1. Zr2Mn3Ir in R-3m: r²SCAN shear elastic modulus 90 GPa, Young's modulus (Y) 219 GPa
2. anticotunnite Mg2Si: r²SCAN Mg root mean square displacement (1D RMSD) at 0 K 0.064 Å, Si root mean square displacement (1D RMSD) at 0 K 0.056 Å
3. BaSrAg2O4 in I4/mmm: r²SCAN shear elastic modulus 51.8 GPa, Young's modulus (Y) 132 GPa, Poisson's ratio σ 0.28, theoretical density 6.61 g/cc, inverse volume compressibility 92.1 GPa, universal elastic anisotropy (A_U) 1.1
4. LaZnGa4 in P6/mmm: r²SCAN unscreened Drude plasma energy 5.36 eV, lowest of the three principal unscreened plasma energies 3.75 eV, first (lowest) plasmon energy 13.34 eV, plasmonic quality factor −ε_1/ε_2 at 633 nm 0.67, total solar absorptance of an opaque surface 27 %, luminous transmittance of a 10 nm thick film 17 %
5. Ca3Ni3Cu in Cmcm: r²SCAN Im ε_inter at ħω = 3 eV 9.8, Im ε_inter at ħω = 5 eV 3.6
6. Pb2FeTaO6 in I4/m, (100) slab, d_slab = 8.4 Å: HSE (remark: not the ground state) largest atomic spin magnetic moment 4.171 μB
7. ScCuSnS3 in Cmc21: r²SCAN directionally averaged hole effective mass (harmonic mean) 1.230 m₀
8. BaAs2O6 in P63/mcm, 300 K: r²SCAN median group velocity of heat-carrying phonons along the direction of lowest thermal conductivity 2.1 km s⁻¹, median relaxation time τ of the heat carriers in the most thermally resistive direction 20 ps
9. Ta2O5 in Pmma: r²SCAN (remark: has imaginary modes) high-frequency dielectric constant ε_∞ 5.35, index of refraction (n) 2.31, birefringence Δn 0.378, reflectance in the transparent region below the gap 0.157, electronic dipole polarizability 12.3 Å³ per formula unit, highest LO frequency of the IR-active modes 963 cm-1 [experimental value: Ta2O5 (phase not stated): electronic permittivity = 4.84 (refractive index squared), refractive index = 2.27 (at 488 nm)]
10. Ag2ZnIn2S5 in Cm, neutral point defect Vac_S: r2SCAN+rVV10 M_tot(with vacancy) − M_tot(pristine) 0.00 μB
11. RhNi2Mg3 in P4/mmm: HSE lowest optical-branch frequency at the BZ center (negative for an imaginary mode) 116.1 cm-1
12. TaIBr3 in Immm: r2SCAN+rVV10 Ta–Br nearest-neighbor distance 2.46 Å, Ta–I nearest-neighbor distance 2.90 Å
13. Sr4CaYCu4Co2O14 in C2/m: r2SCAN+U magnetic moment per atom 0.30 μ_B/atom
14. Rb2NaScBr6 in I4/m: HSE calculated minimum direct band gap 4.66 eV, bandgap calculated with spin–orbit coupling (SOC) 4.57 eV
15. Na4Mg4Pb3 in Immm: r²SCAN magnetic moment per atom 0.00 μ_B/atom
16. NaMnVF7 in Cc: r2SCAN+U formation energy -3.03 eV atom⁻¹
17. SrZn4 in I4/mmm: r²SCAN real part of the dielectric function at 633 nm -13, dielectric loss factor ε″ at 633 nm wavelength 14
18. NaBC in P63/mmc, +3% biaxial strain in the (0001) plane, other dimensions held: r²SCAN calculated minimum vertical band gap 1.584 eV
19. Cs3HS2O8 in C2/m: r2SCAN + SOC SOC-induced valence-band spin splitting 0.00 meV, spin-splitting parameter α of the valence band 0.00 eV Å, energy separation of the spin-split conduction bands 0.00 meV, CB spin-splitting coefficient α 0.00 eV Å
20. VMoO5 in P4/n, Lu substituting for Mo, 1 in 4: HSE spin polarisation of the electronic states near the Fermi level 84.21 %, net spin magnetisation per cell 1 μB, largest atomic spin magnetic moment 0.159 μB
21. film of ZrRh3 on beryllium telluride (001): r2SCAN with HSE06 band edges (remark: this method failed its lab check) n-SBH 1.57 eV, p-SBH 0.84 eV
22. stannite Ag2CdSnSe4: r2SCAN+rVV10 Bader volume averaged over Ag sites 23.7 Å3, Bader volume averaged over Cd sites 22.3 Å3, Bader volume averaged over Sn sites 21.8 Å3, Bader volume averaged over Se sites 32.2 Å3
23. ternary skutterudite Ge3Ir2S3 in R-3, interstitial H, in the growth that favours it most: r2SCAN with HSE06 band edges E_f(q = +1, E_F = E_VBM) 1.29 eV, E_f(q = -1, E_F = E_VBM) 1.78 eV
24. AgBiSTe in P4/nmm, (100) slab, d_slab = 4.7 Å: r²SCAN calculated minimum vertical band gap 0.780 eV
25. NiAs-type BaO in P63/mmc, -1% biaxial strain in the (10-10) plane: r2SCAN+D4 (remark: doubtful) CBM effective mass 0.56 m₀ [experimental value: unstrained BaO (phase not stated): electron mass = 0.59 m_e (600 K, Hall mobility)]
26. Cd3Ti5N4 in P63/mmc: r²SCAN K_0 148 GPa
27. BaSn2S5 in Pccn: rev-vdW-DF2 lattice parameter a 6.713 Å, length of lattice vector b 10.720 Å, c 11.281 Å [experimental value: a = 6.674, b = 10.607, c = 11.394 Å (293 K, diffraction, on the paper's own axes)]
28. AuInS2 in P2/c: r²SCAN V_zz(In) -7.69 ×10²¹ V/m², quadrupole asymmetry parameter for indium 0.05, In quadrupolar coupling magnitude 144 MHz, highest nuclear quadrupole resonance frequency of indium 23.9 MHz, V_zz(S) 4.97 ×10²¹ V/m², quadrupole asymmetry parameter for sulfur 0.58
29. CaYRh4Sn2 in P-6m2: r²SCAN Rh–Sn nearest-neighbor distance 2.65 Å, Y–Rh nearest-neighbor distance 2.90 Å, Ca–Rh nearest-neighbor distance 3.07 Å
30. Fm-3m Cu(110) on Pnnm PtO2(100), fit 2: r2SCAN+rVV10 (remark: this method failed a lab check: work of separation) work of separation (WoS) 3.06 J m-2
31. C18H26CuN4O4S2 in P-1: r2SCAN+rVV10 S quadrupolar coupling magnitude 1.62 MHz, highest nuclear quadrupole resonance frequency of sulfur 0.858 MHz
32. Sr2TeS in P63/mmc: r2SCAN+rVV10 B/G 1.56, longitudinal elastic wave velocity (v_l) 4.34 km s⁻¹, sound velocity v_T (shear mode) 2.55 km s⁻¹, average elastic wave velocity v_m 2.83 km s⁻¹, Debye temperature (Θ_D) 265 K, minimal lattice thermal conductivity (k_min) 0.52 W/(m K)